Compound  Space group  System  Theory  Remark  Computed band gap [eV]  experimental value
CuPt-ordered Ga2AsSb  -  in the unit cell of Al2AsSb  DFT-PBE  -  0.00  unstrained GaAs0.5Sb0.5 (alloy, F-43m): band gap = 0.81 eV
half-Heusler NiYSb  -  at 2 GPa  PBE+SOC  -  0.31  -
Mo4SSe5Te2  P3m1  (0001) biaxial strain, ε = -0.8%  DFT (LDA)  -  0.28  -
AlGa2LuO6  R3  R3 ordering, 46% unlike pairs  mBJ  -  5.41  -
bismuth monobromide (BiBr)  C2/m  -  DFT-HSE06  -  1.12  -
strontium peroxide (SrO2)  I4/mmm  -  DFT-HSE06  -  4.59  -
Tl2CdSe2  I-42d  -  DFT-HSE06  -  1.30  -
SnPbRb2O3  R3m  -  DFT-HSE06  -  1.89  -
Bi2Ca  Cmcm  -  r2SCAN+rVV10  -  0.00  band gap = 0 eV (a metal, no gap)
GaYN2  P3m1  -  DFT-HSE06  -  2.07  -
NH4GaBr4  Pnma  -  DFT-r2SCAN  -  4.04  -
sodium amide (NaNH2)  C2/m  -  r2SCAN+rVV10  -  2.96  -
TbKS2  R-3m  -  r2SCAN+rVV10  4f levels left out  2.63  -
ReRbO2Cl4  P1  -  DFT-r2SCAN  -  1.45  -
Tl3SbTe3  R3m  -  HSEsol  -  0.68  -
Ga6PN2As3  P31m  -  DFT-PBE  -  0.00  -
lead palladium oxide (PbPdO2)  Imma  -  DFT-HSE06  -  1.02  -
SnTl4Se3  I4cm  -  DFT-HSE06  -  0.56  -
alpha-copper gallium oxide  -  -  DFT (LDA)  -  0.95  band gap = 2.55 eV (powder, optical absorption)
FeAlSb2O8  P2/m  -  DFT-HSE06  -  3.54  -
CrAgNaO4  Pnma  -  DFT-HSE06  -  3.16  -
AgCs2PCl6  Fm-3m  -  PBE0@PBE  -  2.50  -
Bi3Ba2K3  I-42m  -  DFT-HSE06  -  0.54  -
RaYPt2  Pmmn  -  DFT-r2SCAN  -  0.00  -